DFT (PBEsol) predicts that Pd2GeSi (P4/mmm, #123) (remark: without LO-TO splitting) has a highest optical phonon frequency at Γ of 303 cm-1.
r2SCAN+rVV10 gives Tl2O (R-3m) a volume of 22.6 Å^3/atom. Measurements on Tl2O (R-3m) find a volume of 22.51 Å³/atom (diffraction).
DFT (LDA) gives Mg6SbAs3 (Cm, #8) a formation enthalpy of -0.56 eV atom⁻¹.
DFT (PBE) predicts that HgLi (Pm-3m, #221) (on the lattice of LiPb) has a theoretical E_gap of 0.00 eV.
DFT (PBE) gives Al2InScO6 (R3, #146) a formation enthalpy of -2.66 eV atom⁻¹.
PET-OMAD-S (machine-learned potential) predicts that ZnCdS2 (P-4m2, #115) has a volume of 21.8 Å^3/atom.
DFT (PBEsol) predicts that elemental sodium (Na) (Im-3m, #229) (+4.5% shear strain between [110] and [001]) (remark: doubtful) has a mean NN distance of 3.537 Å, a distance from sodium to the closest atom in its first coordination shell of 3.537 Å and a largest Na–ligand distance in the first coordination shell of 3.690 Å.
DFT (r2SCAN) predicts that Y2MnH6 (Fm-3m) has a D_calc of 4.77 g/cc, a cohesive energy of 3.39 eV atom⁻¹ and a D(EF) of 0.238 per eV per atom.
PET-OMAD-S (machine-learned potential) predicts that Ru3LaB2 (P6/mmm, #191) has a C44 of 82.77 GPa, a highest Γ-point phonon frequency of the simulation cell of 662.7 cm-1, a Poisson's ratio (Voigt–Reuss–Hill average) of 0.334, a polycrystalline longitudinal sound velocity of 5.746 km s⁻¹, a transverse elastic wave velocity in the polycrystal of 2.869 km s⁻¹ and a ΘD (elastic) of 404.0 K.
r2SCAN+rVV10 gives MoCrO4F4 (Amm2, #38) a theoretical E_gap of 2.60 eV.
optB86b-vdW predicts that ScSbSi2Te6 (R3, #146) has a theoretical E_gap of 1.09 eV.
hybrid DFT (HSE06) gives Tl3BaInTe3 (Fmm2) a theoretical E_gap of 0.41 eV.
DFT (PBE) predicts that VNbO5 (Pm) (+0.8% biaxial strain in the (001) plane) has a directionally averaged hole effective mass (harmonic mean) of 2.064 m0.
DFT (r2SCAN) predicts that PbBi2Ta2O9 (I4/mmm) has a conduction-band density of states effective mass of 0.52 m0, an electron effective mass in the lightest direction of 0.39 m0, an electron effective mass in the heaviest direction of 1.00 m0, a splitting between the lowest and next conduction bands at the conduction band minimum of 0.18 eV, a m*_DOS,h of 2.49 m0 and a mh* along the lightest direction of 0.59 m0.
DFT (r2SCAN) gives Zr2Sr3O7 (I4/mmm, #139) a volume of 15.0 Å^3/atom.
a learned potential, quasi-harmonic to first order, on a structure that the potential relaxed and DFT didn't gives Sn12Pt4Ba (Im-3, #204) a thermal expansion coefficient along the c axis at room temperature from a machine-learned potential of 9.8 ×10⁻⁶ K⁻¹.